Within HSE06+BSE, BaGeAs2O8 (space group C2/m) (+0.8% biaxial strain in the (001) plane) is found to have a binding energy Eb of the lowest-energy direct exciton of 0.755 eV, a photon energy of the first optically allowed exciton resonance of 4.228 eV, a R(589 nm) of 9.340 % and an index of refraction n for 589 nm light of 1.880.
MgIn2GeN4 (space group No. 121) was studied in G0W0 with the Wannier-Mott model (from r2SCAN) (remark: with the binding by the Wannier-Mott model), where its calculated optical bandgap at the G0W0/BSE level equals 2.07 eV and its G0W0-BSE energy of the first direct exciton equals 2.07 eV.
MgCd2ZnSe4 (space group No. 160) was studied in HSE03, where its calculated lowest direct bandgap equals 1.655 eV, its directional harmonic mean hole mass ⟨1/mh*⟩⁻¹ equals 0.362 mₑ, its G_VRH equals 18.47 GPa, its VRH Young's modulus equals 49.48 GPa, its C11 equals 80.06 GPa and its C12 equals 38.26 GPa.
MnFe3Ni2Ge2 (space group No. 69) was studied in PBEsol, where its softest optical mode frequency at q = 0 (negative if unstable) equals 85.30 cm-1.
Y8Pt (space group No. 189) was studied in r²SCAN, where its Y 4d PDOS per atom integrated over occupied states equals 2.1, its occupied Y 4d band center relative to the Fermi level equals -0.98 eV, its Pt 5d PDOS per atom integrated over occupied states equals 9.0 and its occupied Pt 5d band center relative to the Fermi level equals -3.62 eV.
Ta2TiSi3C6 (space group No. 156) ([0001], [11-20] shear strain component = +2.4%) was studied in PBEsol, where its calculated Eg equals 0.00 eV.
Within r²SCAN, LuSeF (space group No. 187) is found to have a relative permittivity εr (electronic contribution, averaged over directions) of 6.024, a mean long-wavelength refractive index of 2.454 and a ne − no of 0.046.
Sc2RuAl (space group No. 225) was studied in r²SCAN, where its unscreened Drude plasma energy equals 4.35 eV, its lowest volume plasmon energy Ep equals 14.24 eV, its solar absorptivity of the opaque material equals 49 %, its VLT (10 nm film) equals 25 % and its avg. Im ε_inter for λ from 800 to 2500 nm equals 23.
Within r²SCAN, Pd5AuAs2 (space group No. 71) is found to have a colour parameter L* of 80, an a* value of 3, a colour coordinate b* of 9 and a C*ab of 10.
In experiments on GaPO4 (P3121), the band gap is 7.1 eV. α-cristobalite GaPO4 was studied in HSE06, where its calculated Eg equals 6.59 eV.
CsLiHgSe2 (space group No. 119) was studied in LDA, where its average volume per atom equals 26.0 Å3/atom.
N on S's site in Al4C2SeS (space group I-4) was studied in r2SCAN with HSE06 band edges (remark: further charges may be stable), where its acceptor ionization energy (0/1−) equals 0.47 eV and its transition level ε(0/1−) measured down from the CBM equals 1.82 eV.
Within HSE06, NbCoGe (space group No. 216) is found to have a calculated Eg (direct) of 2.00 eV and a calculated band-gap energy (incl. SOC) of 1.61 eV.
tetragonal Cu2CdSiTe4(001) deposited on tetragonal InGaSb2(001) [zincblende (100)] was studied in r2SCAN+rVV10, where its work of separation equals 1.02 J/m², its shortest interatomic distance across the interface equals 2.52 Å and its interfacial dipole equals -0.33 eV.
Within r2SCAN+D3(BJ), C3H3IN2O3 (space group P21/m) (at 1.5 GPa) is found to have a cell length a of 6.625 Å, a unit-cell parameter b of 6.137 Å, a length of lattice vector c of 7.133 Å, a mass per unit volume of 2.888 g/cm^3, an average nearest-neighbor distance of 1.287 Å and a distance from hydrogen to the closest atom in its first coordination shell of 1.082 Å.
Within r²SCAN, Hf2Ti3Ni2 (space group C2/m) (remark: metallic, and in good metals electrons carry most of the heat) is found to have a bulk-to-shear modulus ratio of 3.27, a vl of 4.67 km/s, a transverse speed of sound of 2.17 km/s, a Debye sound velocity vD of 2.45 km/s, a T_Debye of 285 K and a minimum lattice thermal conductivity κ_min of 0.77 W/m-K.